Computed values

| compound | space group | system | functional | remark | result | experiment |
|---|---|---|---|---|---|---|
| GaBP2 | P3m1 | - | r2SCAN+rVV10 | - | volume 15.7 Å^3/atom | - |
| ZnLa | Pm-3m | under biaxial strain of -0.5% in the (110) plane | DFT (PBEsol) | - | lowest Γ-point phonon frequency excluding acoustic modes (imaginary reported as negative) 121.0 1/cm | - |
| PtZrGe | F-43m | - | PET-OMAD-S (machine-learned potential) | without LO-TO splitting | highest Γ-point phonon frequency 211 1/cm | - |
| K2NiF4-type TiSr2O4 | - | under biaxial strain of -1% in the (001) plane | WC | - | volume 13.3 Å^3/atom | unstrained TiSr2O4 (I4/mmm): volume 13.58 Å³/atom (diffraction) |
| ordered Na1.75Li0.25O | P-43m | - | DFT (PBE) | - | ΔEf -1.26 eV per atom | - |
| Mn2Si2O7 | Cm | - | r2SCAN+U+rVV10 | - | ΔEf -2.56 eV per atom | - |
| NiAs-type NiTe | P63/mmc | - | DFT (PBE) | - | volume 18.5 Å^3/atom | volume 18.15 Å³/atom (diffraction) |
| HgNaI | Cmcm | - | r2SCAN+rVV10 | - | magnetic moment per atom 0.00 μ_B/atom | - |
| YCu6O8 | Fm-3m | double counting: following, kelvin: 600 | PBEsol+DMFT at 600 K | - | DMFT magnetic-ion character of the band-edge states (lesser of the two edge values, 0 if there is no gap or a broad band defines it) 0.0 % | - |
| BiSr2SbO6 | P21/c | - | HSE06 hybrid DFT | - | computed minimum direct band gap 4.02 eV; computed band gap including spin-orbit coupling 2.83 eV; ρ 6.83 g/cm^3; decomposition energy ΔEd (compound minus competing phases) 19 meV per atom | - |
| Na5Ni2O7 | C2/m | - | r2SCAN+U | - | ΔEf -1.11 eV per atom | - |
| ordered Hf0.5Ti0.5O2 | P-421m | +0.5% strain applied along the [100] axis | B3LYP | - | computed Eg^dir 4.200 eV | - |
| BiBa2KO | Cmcm | - | r2SCAN meta-GGA | - | ρ 5.52 g/cm^3; decomposition energy ΔEd (compound minus competing phases) -1 meV per atom; cohesive energy 3.68 eV per atom | - |
| BeZnTe2 | R3m | - | HSE06 hybrid DFT | - | computed minimum direct band gap 3.02 eV | - |
| LiLa2Cu2 | P4/mbm | - | DFT (PBEsol) | - | ΔEf -0.07 eV per atom | - |
| CrHo2O6 | C2/c | - | r2SCAN meta-GGA | - | ρ 7.36 g/cm^3; decomposition energy ΔEd (compound minus competing phases) -7 meV per atom | - |